Calculated properties

Crystal; Symmetry; Case; Theory; Remark; Result; experimental value
Pt2CuB; R3m, No. 160; -; r²SCAN; -; volume per atom 13 Å^3/atom; -
Rb2PtC2; P-3m1, No. 164; -; GGA-PBEsol; -; "unit cell dimension a 5.350 Å; lattice constant c 5.189 Å; D_calc 5.035 g/cc; mean NN distance 2.156 Å; minimum first-shell coordination distance d_min of Pt 1.956 Å; distance from platinum to the furthest atom in its first coordination sphere 1.956 Å"; a = 5.369, c = 5.224 Å (diffraction)
BaSrHfNbO6; F-43m, No. 216; -; r²SCAN; -; "D_calc 7.124 g/cc; mean NN distance 2.208 Å; unit cell dimension a 8.204 Å; mean distance between the niobium site and the 6 closest atoms 2.030 Å"; -
CaMg7Te16O40; P222, No. 16; -; HSEsol; -; "calculated minimum vertical gap between the valence and conduction bands 4.61 eV; calculated Eg^SOC 4.56 eV; D_calc 5.12 g/cc; E_compound − E_competing phases 8 meV per atom"; -
tetragonal BaCu2S2; -; -; GGA-PBE; -; volume per atom 19 Å^3/atom; BaCu2S2 (Pnma): volume 19.67 Å³/atom (diffraction)
URu2Pt; P4/mmm, No. 123; -; r²SCAN; -; volume per atom 16 Å^3/atom; -
BaCu2S4; P42/mnm; -; HSE; -; calculated minimum vertical gap between the valence and conduction bands 1.09 eV; -
KMn2P2; I4/mmm, No. 139; double counting: fixed, kelvin: 600; PBEsol+DMFT at 600 K with a fixed double counting; -; magnetic-ion contribution to the states at the poorer edge of the DMFT gap (0 if there is no gap or a wide band sets it) 0.0 %; -
YNiB4; Cmmm; -; DFT-LDA; -; volume per atom 9 Å^3/atom; -
MnVO4; C2/c, No. 15; element: Li; r2SCAN+U; -; "average binding energy Eb of Li in the voids of the host lattice 3.42 eV/atom; average Li intercalation voltage 3.42 V; ΔV/V0 on Li insertion 8.5 %; inserted Li per f.u. 1; average Li insertion potential 3.42 V"; -
Sr3Fe2W2O12; P-4; -; r2SCAN+U; -; D_calc 6.45 g/cc; -
SnSiO4(100) slab; P-42_1m, No. 113; 6.7 Å thin film; GGA-PBE; -; CBM depth below vacuum 5.6 eV; -
Hf3Ti2Ga3; P6_3/mcm, No. 193; neutral antisite hafnium on the titanium sublattice (Hf_{Ti}), 32-atom supercell, elemental reference states; r²SCAN; doubtful: it includes the strain energy of another functional's geometry; formation enthalpy 0.4 eV; -
Sc3InB; Pm-3m, No. 221; same cell size and shape as Sc3InN; GGA-PBE; -; electronic density of states near the Fermi level (within about 0.2 eV) 0.930 states/eV per atom; -
ZnSiSb2; R3m; (11-20) surface, 10.7 Å film; r2SCAN+SOC; doubtful: it includes the strain energy of another functional's geometry; surface energy γ 0.5 J/m^2; -
Gd2ZnSi2; P4/mbm; -; r²SCAN; -; "D_calc 6.96 g/cc; cohesive energy Ec 4.44 eV/atom; total DOS at the Fermi energy 0.27 per eV per atom"; -
WMoSe4; Pmmn, No. 59; atomically thin sheet, 2 layers thick; PBE+D3(BJ); -; cleaving energy 0.6 J/m^2; -
Lu4O5S; P2/m; -; GGA-PBE; -; volume per atom 15 Å^3/atom; -
Ba2CuNiN2; Pmmm, No. 47; -; r²SCAN; -; "D_calc 6.19 g/cc; cohesive energy Ec 4.15 eV/atom; total DOS at the Fermi energy 0.29 per eV per atom"; -
Ta3C2; Cmcm, No. 63; -; r²SCAN; -; formation enthalpy -0.5 eV/atom; -
Pb2HgF6; I4/mmm, No. 139; -; r2SCAN+rVV10; -; "D_calc 9.00 g/cc; cohesive energy Ec 3.63 eV/atom"; -
zinc-blende CdSe; F-43m, No. 216; -; GGA-PBEsol; -; "unit cell dimension a 6.082 Å; D_calc 5.650 g/cc; mean NN distance 2.634 Å; minimum first-shell coordination distance d_min of Se 2.634 Å; distance from selenium to the furthest atom in its first coordination sphere 2.634 Å"; a = 6.07 Å (cubic), density 5.655 g/cm³ (zincblende, 300 K)
Pt2GeSi; Pmn2_1, No. 31; -; GGA-PBE; -; minimum optical phonon frequency ω_min at the Γ point (imaginary modes negative) 30.81 cm-1; -
MgMo2O7; C2, No. 5; -; HSE; -; formation enthalpy -2.1 eV/atom; -
β′-CuZn; -; (111) in-plane biaxial strain of -2%; GGA-PBE; -; "electronic density of states near the Fermi level (within about 0.2 eV) 0.238 states/eV per atom; average Fermi velocity 13.07 10⁵ m/s"; -
Cs2LaLuS4; P-3m1, No. 164; -; r2SCAN+rVV10; -; "frequency of the lowest-lying optical mode 37 cm-1; maximum phonon frequency ω_max 297 cm-1"; -
Tl2CoI4; I-42m, No. 121; -; r²SCAN; -; "D_calc 5.88 g/cc; E_compound − E_competing phases 19 meV per atom; cohesive energy Ec 2.54 eV/atom"; -
PbSnO2; P2_1/m, No. 11; atomically thin sheet, 2 layers thick; rev-vdW-DF2; -; cleaving energy 0.4 J/m^2; -
FrCsTe; P-62m; -; the RPA on the volume (on PBEsol's orbitals); -; V_RPA 52.26 Å^3/atom; -
Ru2Ir3Be4Si; R-3m, No. 166; -; r²SCAN; -; formation enthalpy -0.6 eV/atom; -
KAlICl3; Pnma; -; r²SCAN; -; "D_calc 2.48 g/cc; cohesive energy Ec 3.40 eV/atom"; -
CsKPd2Se4; C2221; -; HSE; -; calculated minimum vertical gap between the valence and conduction bands 1.67 eV; -